Simulation summary

## ZnO (F$\bar{4}$3m, No. 216), uniaxial strain ∥ [001]: -2%
DFT-PBEsol results
V/N: 11.7 Å³/atom
experimental value: unstrained ZnO (P63mc): volume = 11.80 Å³/atom (diffraction)

## rhombohedral Al$_{4}$C$_{3}$, uniaxial strain ∥ [0001]: +0.75%
DFT-PBEsol results
V/N: 11.6 Å³/atom
experimental value: unstrained Al4C3 (R-3m): volume = 11.42 Å³/atom (diffraction)

## KSeO$_{2}$F (P2$_{1}$/m, No. 11)
DFT-HSE06 results
V/N: 19.4 Å³/atom

## Sr$_{3}$O$_{2}$(CN$_{2}$) (P$\bar{3}$m1, No. 164)
DFT-r2SCAN results
V/N: 16.9 Å³/atom

## L12 ScAl$_{3}$
DFT-PBEsol results
V/N: 16.9 Å³/atom

## fcc Li
DFT-PBEsol results
V/N: 20.0 Å³/atom
experimental value: volume = 21.35 Å³/atom (diffraction)

## RuNi (R$\bar{3}$m, No. 166)
DFT-PBE results
V/N: 12.5 Å³/atom

## fluorite-type LaH$_{2}$
WC results
V/N: 14.6 Å³/atom
experimental value: volume = 15.17 Å³/atom (diffraction)

## LiMnSb (P4/nmm, No. 129)
r²SCAN+rVV10 results
V/N: 19.4 Å³/atom

## SrPbTi$_{2}$O$_{6}$ (R3, No. 146)
DFT-r2SCAN results
V/N: 12.2 Å³/atom

## ZnNiF6 (R-3)
DFT-r2SCAN results
V/N: 11.1 Å³/atom

## Si$_{4}$O$_{5}$(PO$_{4}$)$_{2}$ (P$\bar{1}$, No. 2)
DFT-r2SCAN results
V/N: 13.7 Å³/atom

## LiTiN2 (I-42d)
DFT-r2SCAN results
V/N: 12.6 Å³/atom

## TaNbMoC$_{2}$ (R3m, No. 160)
DFT-r2SCAN results
V/N: 12.4 Å³/atom

## KCrSnO$_{4}$ (Pm, No. 6)
DFT-r2SCAN results
V/N: 14.8 Å³/atom

## orthorhombic BiNiO$_{3}$ (Pnma, No. 62)
r²SCAN+U results
V/N: 11.5 Å³/atom

## Cd$_{4}$TeS$_{3}$ (Cm, No. 8)
DFT-PBEsol results
V/N: 27.0 Å³/atom

## SrGaGe (P-6m2)
DFT-r2SCAN results
V/N: 24.9 Å³/atom

## calcite-type manganous carbonate
DFT-r2SCAN results
V/N: 10.2 Å³/atom
experimental value: volume = 10.32 Å³/atom (diffraction)

## gamma-MoC
DFT-PBEsol results
V/N: 10.2 Å³/atom

## Ga3P2As (P3m1)
GFN1-xTB (tight binding) results
V/N: 23.0 Å³/atom

## CsKHfCl$_{6}$ (P$\bar{4}$3m, No. 215)
DFT-r2SCAN results
V/N: 30.1 Å³/atom

## CsO (Immm, No. 71), biaxially strained by -1.2% in the (001) plane
PET-MAD-S 1.6 (machine-learned potential) results
V/N: 25.8 Å³/atom
experimental value: unstrained CsO (Immm): volume = 26.11 Å³/atom (diffraction)

## Pd$_{4}$SiGe$_{3}$ (Pm, No. 6)
DFT-PBEsol results
V/N: 15.5 Å³/atom

## Cu
PET-OMat-S (machine-learned potential) results
V/N: 11.8 Å³/atom
experimental value: volume = 11.81 Å³/atom (diffraction)

## LiPt$_{2}$B$_{2}$ (I4/mmm, No. 139)
DFT-PBEsol results
V/N: 11.6 Å³/atom

## LiI3 (P42/m)
r²SCAN+D4 results
V/N: 43.4 Å³/atom

## LaBeO(BO3) (P3)
DFT-r2SCAN results
V/N: 10.8 Å³/atom

## inverse perovskite La$_{3}$InN
DFT-PBE results
V/N: 27.2 Å³/atom
experimental value: volume = 26.96 Å³/atom (diffraction)

## TaPtB (Cmcm, No. 63)
DFT-r2SCAN results
V/N: 12.6 Å³/atom

## BaUF$_{6}$ (C2, No. 5)
DFT-r2SCAN results
V/N: 14.6 Å³/atom

## BaCd$_{3}$O$_{4}$ (Pm$\bar{3}$m, No. 221)
DFT-PBEsol results
V/N: 15.1 Å³/atom